Computed values

| Compound | Space group | System | Functional | Remark | Result | measured |
|---|---|---|---|---|---|---|
| CaWO4 | I41/a | - | r²SCAN | - | volume per atom 13.0 Å3/atom | volume = 13.03 Å³/atom (diffraction) |
| Ge2O3(SO4) | Pmn21 | - | r2SCAN+rVV10 | - | energy per unit area required to peel a layer from the bulk 12.6 meV/Å^2; layer exfoliation energy (ΔE_exf) 31 meV/atom; ionization potential of the 2D sheet 9.30 eV; single-layer electron affinity 5.01 eV; vertical distance between the top and bottom atoms of a layer 7.57 angstrom | - |
| K2ThCl6 | Cmcm | no spin | r2SCAN+rVV10 | - | ΔEf -2.50 eV/atom | - |
| YSc7N8 | P4/mmm | O substituting for N (site 2 of 5), 6.25% O | TM | - | computed HOMO-LUMO gap 0.000 eV | - |
| orthorhombic Sr₂MgBiSb | No. 36 | O-for-Bi substitution | r2SCAN+rVV10 with HSE06 band edges | - | zero-phonon line for hole capture in charge state 0 0.79 eV; Franck–Condon shift for hole capture at charge 0 0.36 eV; avg. phonon energy (h⁺ capture at q = 0) 27 meV; Huang–Rhys factor (lower bound) for hole capture in the 0 charge state 13.4; classical barrier for nonradiative hole capture in charge state 0 0.14 eV; emission maximum assuming radiative hole capture by a center of charge 0 0.44 eV | - |
| monoclinic AgTiTeO₆ | No. 15 | - | r²SCAN | - | specific heat at constant volume at 298 K 0.439 J/g·K | - |
| ZrO₂ with a crystalline Hf₃VC₄ overlayer | - | - | r2SCAN with HSE06 band edges | a learned potential made the glass; doubtful | p-type barrier height 3.638 eV | - |
| cubic BaNbO₃(100)/monoclinic MoO₂(010) | - | - | r2SCAN+rVV10 | - | work of separation per unit area 1.77 J/m²; minimum interfacial distance 2.46 angstrom; contact potential difference V_CPD -3.78 eV | - |